Calculations on Cs2KSbF6 [P4/nmm] with HSE yield a calculated Eg^dir of 5.88 eV.
Calculations on CdCl2 [R-3m] (+1.6% uniaxial strain along [11-20]) with PET-MAD-S 1.6+D3(BJ) (machine-learned potential) yield a volume of 24.8 Å³/atom. In experiments on unstrained CdCl2 (R-3m), the volume is 24.94 Å³/atom (diffraction).
With DD-r2SCANH with spin-orbit coupling, we obtain for Sr3TeS2 [P-3m1] a calculated band gap of 2.57 eV.
With GW (G₀W₀@PBE), we obtain for fluorite-type SrCl2 [Fm-3m] a calculated band gap of 7.63 eV. Experiment gives it a band gap of 7.5 eV.
With r²SCAN, we obtain for LuNiP [Pnma] a ρ of 9.75 g/cm^3, a formation energy ΔEcp relative to the most competing phases of 84 meV atom⁻¹, an E_coh of 5.33 eV atom⁻¹ and an electronic density of states at the Fermi level N(EF) of 0.084 per eV per atom.
Calculations on TiNiAs [P4/nmm] with r²SCAN yield a ρ of 7.29 g/cm^3, a formation energy ΔEcp relative to the most competing phases of 37 meV atom⁻¹, an E_coh of 4.86 eV atom⁻¹ and an electronic density of states at the Fermi level N(EF) of 0.81 per eV per atom.
With the study of a defect (r2SCAN+rVV10, against HSE06's band edges), we obtain for interstitial H in CsCu2NbTe4 [Pma2] an E_form (mid-gap Fermi level, growth conditions favoring the defect) of 1.75 eV and a formation energy of H_i⁺ at the VBM of 1.20 eV.
Calculations on ε-FeO(OH) [Pmn2_1] with r2SCAN+rVV10 yield a volume of 8.2 Å³/atom. In the lab, it shows a volume of 8.19 Å³/atom (diffraction).
Calculations on SrCaF4 [P4/mmm] with GGA-PBEsol yield an arithmetic mean of the Voigt and Reuss shear moduli of 36.99 GPa, a Hill Young's modulus EH of 96.12 GPa, a highest Γ-point phonon frequency of the simulation cell of 378.8 cm-1, an enthalpy of mixing ΔH_mix from the Fm-3m end members CaF2 and SrF2 of 14.72 meV atom⁻¹, a Poisson's ratio (Voigt–Reuss–Hill average) of 0.299 and a speed of sound (longitudinal, polycrystalline) of 5.793 km s⁻¹.
Calculations on Cd3Pb [Pm-3m] with GGA-PBEsol yield a formation enthalpy of 0.06 eV atom⁻¹.
Calculations on AgMo3 [Pm-3m] with EAM (force field) yield a volume of 17.5 Å³/atom.
With PBEsol+DMFT at 600 K, paramagnetic, we obtain for YMnFeO4 [C2/m] (double counting: following, kelvin: 600) a paramagnetic DMFT band gap of 3.4 eV, a largest dynamically screened local magnetic moment along a single axis in the paramagnetic phase (DMFT) of 4.8 μB and a maximum root-mean-square z component of the instantaneous local moment in DMFT of 4.79 μB.
With GGA-PBEsol, we obtain for B2 YZn (-1% biaxial strain in the (001) plane) a volume of 21.6 Å³/atom. In experiments on unstrained YZn (Pm-3m), the volume is 22.90 Å³/atom (diffraction).
With GW (G₀W₀@PBE), we obtain for antifluorite Li2S [Fm-3m] (-1.5% biaxial strain in the (110) plane) a calculated minimum direct energy gap of 6.167 eV.
With r²SCAN, we obtain for Rh3Pb4Sn3 [Im-3m] a magnetic moment of 0.00 μB/atom.
With LDA, we obtain for BaSrCd4As4 [C2/m] (remark: doubtful: it includes the strain energy of another functional's geometry) a formation enthalpy of -0.66 eV atom⁻¹.
With r²SCAN, we obtain for B3 BeTe a volume of 22.8 Å³/atom.
With r2SCAN+rVV10, we obtain for half-Heusler TiIrSb [F-43m] a minimum optical phonon frequency at q = 0 of 195 cm-1, a highest optical phonon frequency for q → 0 including the nonanalytic term of 268 cm-1 and a mean wavenumber of the polar vibrational modes of 210 cm-1.
Calculations on TaSiAs [P4/nmm] with GGA-PBE yield a formation enthalpy of -0.51 eV atom⁻¹.
With r2SCAN+D4, we obtain for Sb(TeO3)F [P2_1] a static dielectric constant κ of 14.8.
Calculations on Sc3In3SnSe7 [R3] with r2SCAN+rVV10 yield a magnetic moment of 0.00 μB/atom.
With GGA-PBEsol, we obtain for AlB2-type ZrB2 [P6/mmm] (wavelength: 633, thickness: 10) a lowest principal plasma energy of 4.26 eV, a R(633 nm) of 54 %, a Q_LSP (−ε′/ε″) at 633 nm of 0.00, a lightness L* of 78, an a* value of -2 and a CIELAB yellow-blue coordinate b* of 5.
Calculations on face-centered cubic Ag with SCAN yield a volume of 17.0 Å³/atom. Measurements on it find a volume of 16.87 Å³/atom (diffraction).
With GGA-PBE, we obtain for KNpO2(PO4) [P4/nmm] a maximum on-site magnetic moment of 0.79 μB, a μ0M of 0.00 T and an energy change from FM to the most stable non-FM ordering of 0.0 meV per magnetic atom.